Calculated properties

PET-OMat-S (machine-learned potential) gives Au2 B1 In1 S4 (I4̄, no. 82) a wavenumber of the lowest-lying optical phonon at the Brillouin zone centre (negative if imaginary) of -31.24 1/cm.

r2SCAN+rVV10 with HSE06 band edges gives a C-on-Sb substitution (C_Sb) in Au1 Na2 Sb1 (Cmcm, no. 63) (remark: further charges may be stable) a number of singly occupied orbitals in the +1 charge state of 0.00 and a number of singly occupied orbitals in the 0 charge state of 1.

r2SCAN+D3(BJ) gives Al1 F1 S1 (P3m1, no. 156) a calculated bandgap of 4.91 eV.

r2SCAN+rVV10 predicts that S2 Sb1 Se1 Sn4 (P2/m, no. 10) has an absorptive part of the interband relative permittivity at 3 eV of 19 and an absorptive part of the interband relative permittivity at 5 eV of 4.9.

DFT-r2SCAN gives BaMnPtO6 (P312) a minimum Mn–O interatomic distance of 1.87 angstrom, a minimum Pt–O interatomic distance of 1.95 angstrom and a minimum Ba–O interatomic distance of 2.67 angstrom.

DFT-HSE06 predicts that O19 Sr7 W4 (C2/m, no. 12) has a calculated direct gap Eg^dir of 4.31 eV, a mass per unit volume of 6.90 g cm⁻³ and an energy relative to the most stable decomposition products of 6 meV/atom.

DFT-r2SCAN predicts that Ba1 Pd1 Si2 Zn1 (I4̄m2, no. 119) has a formation energy from the elements of -0.49 eV per atom.

DFT-r2SCAN predicts that Co1 Ni4 Pt1 (Imma, no. 74) has a DOS at the Fermi level (SOC included) of 1.12 per eV per atom and a cohesive energy with SOC of 4.64 eV per atom.

When Cr2 F5 (C2/c) is measured, the ordered moment is 2.66 μB (for Cr, 2 K, neutron powder diffraction). DFT-HSE06 predicts that Cr2 F5 (C2/c, no. 15) has a maximum absolute local magnetic moment on Cr (atomic-sphere integration) of 3.09 μB.

DFT-r2SCAN gives Au1 Ca5 Pd2 (I4/mcm, no. 140) a free-carrier plasma energy without interband screening of 2.81 eV, a lowest unscreened intraband plasma energy over electric-field directions of 2.70 eV, a lowest plasmon energy ħω_pl of 9.81 eV, a negative of the ratio of the real to the imaginary part of the permittivity at 633 nm of 0.72, a solar absorptance of an opaque sample of 38 % and a T_lum (film thickness 10 nm) of 43 %.

r2SCAN+rVV10 gives Bi1 Cs2 Sb1 Sr2 (P4mm, no. 99) a number of 5p electrons per cesium atom in filled states of 6.0, an occupied Cs 5p band centre relative to the VBM of -9.36 eV, a number of 6s electrons per bismuth atom in filled states of 1.8, an occupied Bi 6s band centre relative to the VBM of -9.06 eV, a number of 6p electrons per bismuth atom in filled states of 4.9 and an occupied Bi 6p band centre relative to the VBM of -0.46 eV.

evGW0@r2SCAN predicts that MgGe2SnSe4 (Cmmm) (remark: doubtful: the gap is so narrow that the bands may be crossed or inverted) has a calculated bandgap of 0.12 eV.